Computed values

* orthorhombic ZrGeTe<sub>4</sub> (space group #36), holes in the valence band: r2SCAN with spin–orbit coupling (remark: The undoped crystal's own electrons and holes change the coefficient by 10 μV/K or more up to 10¹⁹ per cm³ at 600 K and up to 10¹⁹ at 900 K, and the second set's often at heavier doping and lower temperature too. Those values, of which some even have their sign reversed, hang on the gap, and on giving electrons and holes the same relaxation time. r2SCAN usually makes a gap too narrow. HSE06 gives these bands a gap of 0.62 eV) Seebeck coefficient (1e+18 cm⁻³ doping, 300 K) 382 uV/K, Seebeck coefficient (1e+19 cm⁻³ doping, 300 K) 197 uV/K, Seebeck coefficient (1e+20 cm⁻³ doping, 300 K) 82 uV/K, Seebeck coefficient (1e+21 cm⁻³ doping, 300 K) 36 uV/K
* zinc-blende aluminum monophosphide (space group #216), Al-site Tm (Tm<sub>Al</sub>), at the allowed chemical potentials that minimize its formation energy: r2SCAN with HSE06 band edges (remark: further charges may be stable) formation energy in the 0 charge state with the Fermi level at the valence band maximum 2.10 eV, formation energy in the -1 charge state with the Fermi level at the valence band maximum 4.98 eV
* Cu2WO4 (space group P-1), interstitial O: r2SCAN with HSE06 band edges (remark: further charges may be stable) unpaired electron count at charge -1 1, unpaired electron count at charge -2 0.00
* cubic AgCo<sub>4</sub>Hf (space group #216): r2SCAN main component V<sub>zz</sub> of the EFG tensor at Hf 0.00 ×10²¹ V/m², main component V<sub>zz</sub> of the EFG tensor at Co -3.25 ×10²¹ V/m², EFG asymmetry (Co) 0.00, magnitude of the Co quadrupole coupling constant 33.0 MHz, highest zero-field quadrupole resonance frequency of the Co nuclei 7.06 MHz, main component V<sub>zz</sub> of the EFG tensor at Ag 0.00 ×10²¹ V/m²
* chalcopyrite copper aluminum selenide (space group #122), Se-on-Al antisite (Se<sub>Al</sub>): r2SCAN with HSE06 band edges (+/0) thermodynamic transition level above the valence band edge 0.56 eV, (+/0) thermodynamic transition level below the conduction band edge 1.72 eV, (-/2-) thermodynamic transition level above the valence band edge 1.65 eV, (-/2-) thermodynamic transition level below the conduction band edge 0.63 eV, (2-/3-) thermodynamic transition level above the valence band edge 2.22 eV, (2-/3-) thermodynamic transition level below the conduction band edge 0.06 eV
* CuB(S0.1095Se0.8905)2 (space group I-42d, tetragonal), random substitutional alloy: r2SCAN mixing enthalpy 4.5 meV atom⁻¹, interaction parameter of mixing Ω<sub>mix</sub> 0.093 eV per shared site, crystal density 5.56 g/cm3, (V − V<sub>Vegard</sub>)/V<sub>Vegard</sub> 0.0 %
* C9H14Br2N4 (space group P21/m): r2SCAN+rVV10 E<sub>form</sub> -0.13 eV per atom
* Fm-3m Au(111) on Ia-3 Lu2O3(100), fit 3: r2SCAN+rVV10 shortest interfacial contact distance 2.11 Å, interface dipole Δ 1.33 eV
* monoclinic ZnAu<sub>2</sub>Cu<sub>6</sub> (space group #12): r2SCAN N(E<sub>F</sub>) 0.27 per eV per atom
* Na8GeAs4 (space group Fd-3m), Na vacancy, site 16c at 0 0 0, in the growth that favours it most: r2SCAN with HSE06 band edges (remark: further charges may be stable) formation energy in the +3 charge state with the Fermi level at the valence band maximum 0.58 eV, formation energy in the +1 charge state with the Fermi level at the valence band maximum 0.87 eV, formation energy in the 0 charge state with the Fermi level at the valence band maximum 0.86 eV, formation energy in the -1 charge state with the Fermi level at the valence band maximum 1.24 eV
* monoclinic Zr<sub>3</sub>Sc<sub>7</sub> (space group #12): r2SCAN E<sub>form</sub> 0.07 eV per atom
* monoclinic C<sub>6</sub>H<sub>18</sub>Cl<sub>2</sub>N<sub>2</sub>O<sub>2</sub>Zn (space group #4): r2SCAN+rVV10 average net Bader charge per N atom -0.56 e, average net Bader charge per H atom 0.08 e, average net Bader charge per Zn atom 1.25 e, average net Bader charge per C atom 0.24 e, average net Bader charge per O atom -0.77 e, average net Bader charge per Cl atom -0.70 e
* triclinic C<sub>17</sub>H<sub>15</sub>BF<sub>2</sub>N<sub>2</sub>O<sub>2</sub> (space group #2): r2SCAN+rVV10 m<sub>h</sub>* (26° from a) 14 mₑ, effective mass of holes in a direction inclined at 18° to [110] 34 mₑ
* 1L-MoTe<sub>2</sub> supported on TiN(110): r2SCAN+rVV10 unrelaxed work of separation W<sub>sep</sub> 1.15 J m-2, interfacial spacing 2.63 Å, contact work function 3.07 eV, ΔE<sub>vac</sub> on adding the sheet 0.958 eV
* MnCoPdAu6 (space group Cm): MACE-MPA-0 (machine-learned potential) S-wave velocity of the polycrystalline material 1.478 km s⁻¹, Debye temperature Θ<sub>D</sub> from the average sound velocity 194.3 K
* tetragonal ZnAgMg<sub>6</sub> (space group #139): r2SCAN volume per atom 20.1 Å^3/atom
* monoclinic NaTmS<sub>2</sub>O<sub>8</sub> (space group #11): HSE06 (remark: 4f levels left out) theoretical direct band gap 8.04 eV
* orthorhombic Sr<sub>3</sub>P<sub>4</sub> (space group #43): HSE06 with spin–orbit coupling σ<sub>aa</sub>/τ at zero doping and T = 900 K 0.0012 ×10¹⁸ per Ω m s, ratio of b-axis electrical conductivity to relaxation time at 900 K without doping 0.0015 ×10¹⁸ per Ω m s, intrinsic c-axis conductivity per unit relaxation time (σ<sub>c</sub>/τ) at T = 900 K 0.0014 ×10¹⁸ per Ω m s
* rhombohedral U<sub>3</sub>NaRb<sub>3</sub>Te<sub>8</sub> (space group #166): r2SCAN+rVV10 largest sphere-integrated spin magnetic moment 2.19 μ_B
* scheelite SrWO4 (space group I41/a): HSE06, corrected for spin-orbit coupling E<sub>form</sub> -2.68 eV per atom [observed: formation enthalpy = -1639 kJ/mol (298 K, Barin's thermochemical tables)]
* tetragonal SnPd<sub>4</sub>BaP<sub>2</sub> (space group #123): r2SCAN intraband plasma frequency 4.29 eV, root-mean-square Fermi velocity 4.99 ×10⁵ m/s, bulk resistivity × electron mean free path 13.9 ×10⁻¹⁶ Ω m², min. plasma freq. 2.80 eV, ω<sub>p</sub>,max 4.86 eV, ρ × λ (best axis) 10.6 ×10⁻¹⁶ Ω m²
* BaZn(BO3)F (space group P-6), interstitial H: r2SCAN with HSE06 band edges (+/-) thermodynamic transition level above the valence band edge 3.24 eV, (+/-) thermodynamic transition level below the conduction band edge 2.23 eV
* trigonal RhMgRbCl<sub>6</sub> (space group #149): r2SCAN+rVV10 in-plane (ab) hole effective mass 12 mₑ, m<sub>h</sub>* along c 14 mₑ
* Te<sub>2</sub>As<sub>2</sub>Se, neutral Te-on-Se antisite (Te<sub>Se</sub>) in a sheet, supercell of 60 atoms: WC electron affinity 4.08 eV
* Fr4As2S5 (space group Cm): r2SCAN+rVV10 ⟨V<sub>Bader</sub>⟩(Fr) 43.3 Å³, ⟨V<sub>Bader</sub>⟩(As) 26.7 Å³, ⟨V<sub>Bader</sub>⟩(S) 35.6 Å³
* orthorhombic Ru<sub>3</sub>ScB<sub>4</sub> (space group #63): r2SCAN intraband plasma frequency 2.29 eV, root-mean-square Fermi velocity 2.53 ×10⁵ m/s, bulk resistivity × electron mean free path 25.8 ×10⁻¹⁶ Ω m², min. plasma freq. 1.15 eV, ω<sub>p</sub>,max 2.95 eV, ρ × λ (best axis) 16.6 ×10⁻¹⁶ Ω m²
* orthorhombic CuPrGe<sub>2</sub> (space group #63): r2SCAN N(E<sub>F</sub>) 0.22 per eV per atom
* BaNb<sub>4</sub>O<sub>6</sub>(001) [P4/mmm]/AlInP<sub>2</sub>(100) [P-4m2] [zincblende (110)]: r2SCAN+rVV10 shortest interfacial contact distance 2.72 Å, interface dipole Δ -1.67 eV
* Al0.5Ga0.5P/GaP on GaP(001): HSE06 with spin–orbit coupling CBO (second layer relative to the first layer) 0.299 eV, VBO (first layer relative to the second layer) -0.294 eV, theoretical E<sub>g</sub>(first layer) 2.21 eV, theoretical E<sub>g</sub>(second layer) 2.22 eV
* cubic Ni<sub>2</sub>GdO<sub>4</sub> (space group #227): HSE06 theoretical bandgap 0.00 eV
* CsRbSiTeS2 (space group C2/m): r2SCAN+rVV10 shifted to the HSE06 gap real part of the refractive index for E ∥ b at 589 nm 1.97, refractive index at 589 nm normal to the bc plane 2.09, refractive index at 589 nm for light polarized along c 2.23
* monoclinic C<sub>4</sub>H<sub>14</sub>Li<sub>2</sub>O<sub>12</sub>P<sub>4</sub> (space group #15): r2SCAN with spin–orbit coupling valence-band spin splitting Δ<sub>v</sub> 0.00 meV, spin-splitting parameter α of the valence band 0.00 eV Å, conduction-electron spin splitting 0.00 meV, conduction-band spin-splitting coefficient α 0.00 eV Å